Computed values

Q: What does HSE06 give for α-zinc diphosphide [P43212, no. 96]?
A: The calculated direct band gap is 2.27 eV and the calculated fundamental gap including spin–orbit effects is 2.15 eV.
When it is measured, the smallest direct gap is 2.46 eV (at an unstated temperature) and the band gap is 2.22 eV (roughly, an indirect gap, at 4.2 K, by optical absorption, on a single crystal).

Task: estimate the GW (G0W0 from r2SCAN) result for spinel magnesium thiochromite.
Answer: calculated direct band gap 2.54 eV, calculated fundamental gap including spin–orbit effects 2.54 eV, absolute energy difference between the majority- and minority-spin VBMs 0.56 eV, abs(E_CBM↑ − E_CBM↓) 0.11 eV, spectral weight of the quasiparticle peak at the VBM 0.70 and renormalisation factor Z at the conduction-band minimum 0.71

Task: estimate the HSE06 result for GaTiO3 [P-3, no. 147].
Answer: calculated direct band gap 3.55 eV

Task: estimate the PBE0 result for alpha-boron suboxide.
Answer: calculated direct band gap 3.55 eV

Q: What does CAM-B3LYP give for Na3Sn2ClF6 [R-3c, no. 167] (on the r2SCAN structure)?
A: The calculated direct band gap is 7.41 eV.

Task: estimate the HSE06 result for Mg2InMoO6 [P1, no. 1].
Answer: calculated direct band gap 1.75 eV

Task: estimate the r2SCAN+rVV10 result for (NH4)4HgBr6 [P4/mnc].
Answer: calculated direct band gap 2.63 eV and calculated fundamental gap including spin–orbit effects 2.46 eV

Q: What does r²SCAN give for LaPuS3 [Pnma, no. 62]?
A: The calculated direct band gap is 0.38 eV and the calculated fundamental gap including spin–orbit effects is 0.16 eV.

Task: estimate the HSE06 result for sursassite Mn2Al3Si3O11(OH)3.
Answer: calculated direct band gap 5.19 eV

Q: What does HSE06 give for CuCrHfS4 [Imma, no. 74]?
A: The calculated direct band gap is 1.10 eV and the calculated fundamental gap including spin–orbit effects is 1.10 eV.

Q: What does HSE06 give for K5AsS4Cl2 [Amm2, no. 38]?
A: The calculated direct band gap is 3.31 eV and the calculated fundamental gap including spin–orbit effects is 3.31 eV.

Q: What does HSE06 give for Pt(SO4)2 [C2/m]?
A: The calculated direct band gap is 3.79 eV, the calculated fundamental gap including spin–orbit effects is 3.68 eV and the calculated smallest same-k valence-to-conduction gap with SOC is 3.86 eV.